First-principles data

half-Heusler YPtBi
functional: PET-OMAD-S (machine-learned potential)
lowest optical phonon at the zone centre (negative if imaginary): 112.6 cm⁻¹
mean linear thermal expansion coefficient at 300 K: 11.48 10⁻⁶/K
mean Grüneisen parameter at 300 K: 1.944
heat capacity at constant pressure at 300 K: 74.19 J/(mol K)
entropy at 298.15 K: 126.36 J/(mol K)

B2 IrAl
functional: GGA-PBEsol
mean linear thermal expansion coefficient at 300 K: 7.703 10⁻⁶/K
mean Grüneisen parameter at 300 K: 2.071
heat capacity at constant pressure at 300 K: 45.44 J/(mol K)
entropy at 298.15 K: 54.48 J/(mol K)

wurtzite SiGe (space group P63mc)
functional: GGA-PBEsol
entropy at 298.15 K: 51.64 J/(mol K)

Ga2BAs2Sb (space group I-4m2)
functional: GGA-PBEsol
lowest optical phonon at the zone centre (negative if imaginary): 52.91 cm⁻¹
mean linear thermal expansion coefficient at 300 K: 4.559 10⁻⁶/K
mean Grüneisen parameter at 300 K: 0.587
heat capacity at constant pressure at 300 K: 134.82 J/(mol K)
entropy at 298.15 K: 187.20 J/(mol K)

ordered Zn0.25Cd0.75Te (space group P-43m)
functional: GGA-PBEsol
mean linear thermal expansion coefficient at 300 K: 5.853 10⁻⁶/K
mean Grüneisen parameter at 300 K: 0.626
heat capacity at constant pressure at 300 K: 48.70 J/(mol K)
entropy at 298.15 K: 91.56 J/(mol K)

ordered Ti0.5Hf0.5C (space group P4/mmm)
functional: PET-OMAD-S (machine-learned potential)
lowest optical phonon at the zone centre (negative if imaginary): 207.8 cm⁻¹
mean linear thermal expansion coefficient at 300 K: 7.078 10⁻⁶/K
thermal expansion coefficient across the c axis at 300 K: 7.002 10⁻⁶/K
thermal expansion coefficient along the c axis at 300 K: 7.229 10⁻⁶/K
mean Grüneisen parameter at 300 K: 1.909
heat capacity at constant pressure at 300 K: 37.58 J/(mol K)

MgCu2-type TmAl2
functional: PET-OMat corrected by r2SCAN, by thermodynamic integration
heat of fusion by a potential corrected by DFT: 101.4 kJ/mol
change of volume on melting by a potential corrected by DFT: 12.2 %
melting point: 1915 K

TaMo2 (space group I4/mmm)
functional: GGA-PBEsol
entropy at 298.15 K: 89.28 J/(mol K)

NbRh (space group P4/mmm)
functional: PBEsol, harmonic, at constant volume
harmonic heat capacity at 298 K by PBEsol: 47.4 J/(mol K)

body-centered cubic V
functional: GGA-PBEsol
mean linear thermal expansion coefficient at 300 K: 8.108 10⁻⁶/K
mean Grüneisen parameter at 300 K: 1.536
heat capacity at constant pressure at 300 K: 24.59 J/(mol K)
entropy at 298.15 K: 30.01 J/(mol K)
measured: linear thermal expansion coefficient = 8.3 10⁻⁶/K (286 to 373 K), Grüneisen parameter = 1.29, heat capacity = 24.9 J/(mol K) (298.15 K, evaluated compilation), standard entropy = 28.9 J/(mol K) (298.15 K, evaluated compilation)

BeCN2 (space group Cmc2_1), temperature: 300
functional: self-consistent phonons (a learned potential corrected by r2SCAN, on DFT's structure as the potential relaxed it when warm)
vibrational free energy at 300 K by SCPH in a potential corrected to r2SCAN: 135.4 meV per atom
vibrational entropy at 300 K by SCPH in a potential corrected to r2SCAN: 26.0 J/(mol K)
temperature from which it is stable by SCPH in a potential corrected to r2SCAN: 0.0 K
anharmonicity σ, without zero-point motion, at 300 K by SCPH in a potential corrected to r2SCAN: 0.15

hcp Re (space group P6_3/mmc), at 4 GPa
functional: GGA-PBEsol
entropy at 298.15 K: 35.99 J/(mol K)
measured: Re (hcp, P63/mmc) at ambient pressure: standard entropy = 37.2 J/(mol K) (298 K, marked uncertain)

TaW2Ti (space group Pmmm)
functional: PET-OMAD-S (machine-learned potential)
lowest optical phonon at the zone centre (negative if imaginary): 114.3 cm⁻¹
mean linear thermal expansion coefficient at 300 K: 7.021 10⁻⁶/K
mean Grüneisen parameter at 300 K: 1.776
heat capacity at constant pressure at 300 K: 96.04 J/(mol K)
entropy at 298.15 K: 141.32 J/(mol K)

AlB2-type VB2 (space group P6/mmm)
functional: GGA-PBEsol
entropy at 298.15 K: 30.66 J/(mol K)
measured: standard entropy = 7.2 cal/(mol K) (298 K)

Li7P5 (space group I-42m)
functional: PBEsol, harmonic
ratio of the lowest phonon gap's upper edge to its lower (1 if there is no gap) by PBEsol: 1
zero-point energy by PBEsol: 56.0 meV per atom
vibrational entropy at 298 K by PBEsol: 242 J/(mol K)

AlH3 (space group R-3c)
functional: GGA-PBEsol
entropy at 298.15 K: 30.888 J/(mol K)
measured: standard entropy = 30 J/(mol K) (298.15 K, evaluated compilation)

Cu3SbSe4 (space group I-42m)
functional: PBEsol, harmonic
top of the phonon spectrum by PBEsol: 214 cm⁻¹
most imaginary phonon (negative, or 0 if there is none) by PBEsol: 0 cm⁻¹
frequency of the lowest optical phonon at the zone's centre by PBEsol (negative if imaginary): 58 cm⁻¹
harmonic heat capacity at 298 K by PBEsol: 191.2 J/(mol K)
mean frequency of Cu's vibrations by PBEsol: 133 cm⁻¹
root-mean-square displacement of Cu along one axis at 298 K by PBEsol: 0.131 Å
measured: heat capacity = 201 J/(mol K) (298 K)

wurtzite CuI (space group P63mc)
functional: PET-OMAD-S (machine-learned potential)
lowest optical phonon at the zone centre (negative if imaginary): 38.85 cm⁻¹
mean linear thermal expansion coefficient at 300 K: 13.23 10⁻⁶/K
thermal expansion coefficient across the c axis at 300 K: 15.34 10⁻⁶/K
thermal expansion coefficient along the c axis at 300 K: 9.000 10⁻⁶/K
mean Grüneisen parameter at 300 K: 1.260
heat capacity at constant pressure at 300 K: 49.30 J/(mol K)
measured: CuI (F-43m): linear thermal expansion coefficient = 19.2 10⁻⁶/K, heat capacity = 54.1 J/(mol K) (298 K)

zinc-blende ZnSe (space group F-43m), at 1 GPa
functional: PET-OMAD-S (machine-learned potential)
mean linear thermal expansion coefficient at 300 K: 6.443 10⁻⁶/K
mean Grüneisen parameter at 300 K: 0.726
heat capacity at constant pressure at 300 K: 47.42 J/(mol K)
entropy at 298.15 K: 72.16 J/(mol K)
measured: ZnSe (F-43m) at ambient pressure: heat capacity = 49 J/(mol K) (300 K), standard entropy = 16.8 cal/(mol K) (298 K); ZnSe (cubic, F-43m) at ambient pressure: linear thermal expansion coefficient = 7 10⁻⁶/K; ZnSe (zincblende, F-43m) at ambient pressure: Grüneisen parameter = 0 (low-temperature limit, from thermal expansion)

rock-salt NbC, at: L
functional: r2SCAN, harmonic
ratio of the lowest phonon gap's upper edge to its lower (1 if there is no gap) by r2SCAN: 2.17
zero-point energy by r2SCAN: 69.8 meV per atom
vibrational entropy at 298 K by r2SCAN: 36.4 J/(mol K)
lowest phonon at L (negative if imaginary) by r2SCAN: 87 cm⁻¹
measured: standard entropy = 35.1 J/(mol K) (298 K)

TiCu2Al (space group Fm-3m), at 16 GPa
functional: GGA-PBEsol
lowest optical phonon at the zone centre (negative if imaginary): 173.5 cm⁻¹
mean linear thermal expansion coefficient at 300 K: 7.470 10⁻⁶/K
mean Grüneisen parameter at 300 K: 1.556
heat capacity at constant pressure at 300 K: 91.20 J/(mol K)
entropy at 298.15 K: 107.92 J/(mol K)

Pa2Os3Al9 (space group Cmcm)
functional: r2SCAN, quasi-harmonic to first order, at constant pressure, with the electrons' part, if any
heat capacity at constant pressure at 300 K by r2SCAN: 316 J/(mol K)

Zr2Si (space group I4/mcm)
functional: r2SCAN, harmonic
ratio of the lowest phonon gap's upper edge to its lower (1 if there is no gap) by r2SCAN: 1.21
zero-point energy by r2SCAN: 39.4 meV per atom
vibrational entropy at 298 K by r2SCAN: 81.9 J/(mol K)

NaInO2 (space group R-3m)
functional: GGA-PBEsol
lowest optical phonon at the zone centre (negative if imaginary): 147.3 cm⁻¹
mean linear thermal expansion coefficient at 300 K: 14.05 10⁻⁶/K
thermal expansion coefficient across the c axis at 300 K: 10.41 10⁻⁶/K
thermal expansion coefficient along the c axis at 300 K: 21.35 10⁻⁶/K
mean Grüneisen parameter at 300 K: 1.450
heat capacity at constant pressure at 300 K: 85.64 J/(mol K)

rock-salt KF
functional: GGA-PBE
mean linear thermal expansion coefficient at 300 K: 36.28 10⁻⁶/K
mean Grüneisen parameter at 300 K: 1.626
heat capacity at constant pressure at 300 K: 50.00 J/(mol K)
entropy at 298.15 K: 68.98 J/(mol K)
measured: linear thermal expansion coefficient = 34.8 10⁻⁶/K (300 K), Grüneisen parameter = 1.52 (NaCl structure, from thermal data), heat capacity = 49.04 J/(mol K) (298 K), standard entropy = 66.57 J/(mol K) (298 K)

Sc2CSb (space group P6_3/mmc)
functional: PBEsol, quasi-harmonic to first order, at constant pressure, with the electrons' part, if any
heat capacity at constant pressure at 300 K by PBEsol: 88.4 J/(mol K)

Ta3HfC4 (space group P4/mmm)
functional: PET-OMAD-S (machine-learned potential)
lowest optical phonon at the zone centre (negative if imaginary): 95.74 cm⁻¹
mean linear thermal expansion coefficient at 300 K: 5.363 10⁻⁶/K
thermal expansion coefficient across the c axis at 300 K: 5.464 10⁻⁶/K
thermal expansion coefficient along the c axis at 300 K: 5.161 10⁻⁶/K
mean Grüneisen parameter at 300 K: 1.695
heat capacity at constant pressure at 300 K: 148.80 J/(mol K)

RuSbAs (space group Pmn21)
functional: r2SCAN, quasi-harmonic to first order, at constant pressure
heat capacity at constant pressure at 300 K by r2SCAN: 70.5 J/(mol K)

rock-salt PbTe (space group Fm-3m)
functional: PET-OMAD-S (machine-learned potential)
mean linear thermal expansion coefficient at 300 K: 25.21 10⁻⁶/K
mean Grüneisen parameter at 300 K: 2.507
heat capacity at constant pressure at 300 K: 52.20 J/(mol K)
entropy at 298.15 K: 111.12 J/(mol K)
measured: linear thermal expansion coefficient = 19.8 10⁻⁶/K (cubic, 300 K), Grüneisen parameter = 2.03 (rocksalt, temperature-independent value, diffraction), heat capacity = 50.5 J/(mol K) (298 K), standard entropy = 26.26 cal/(mol K) (altaite, 298 K)

gamma-MoC, at 5 GPa
functional: PET-OMAD-S (machine-learned potential)
entropy at 298.15 K: 27.40 J/(mol K)
measured: MoC (phase not stated) at ambient pressure: standard entropy = 36.7 J/(mol K) (298.15 K)

GaAl2N3 (space group P3m1)
functional: PET-OMAD-S (machine-learned potential)
lowest optical phonon at the zone centre (negative if imaginary): 144.0 cm⁻¹
mean linear thermal expansion coefficient at 300 K: 3.415 10⁻⁶/K
thermal expansion coefficient across the c axis at 300 K: 3.340 10⁻⁶/K
thermal expansion coefficient along the c axis at 300 K: 3.565 10⁻⁶/K
mean Grüneisen parameter at 300 K: 0.777
heat capacity at constant pressure at 300 K: 97.86 J/(mol K)

NdAl2Ge2 (space group P-3m1)
functional: PBEsol, harmonic, at constant volume
harmonic heat capacity at 298 K by PBEsol: 115.5 J/(mol K)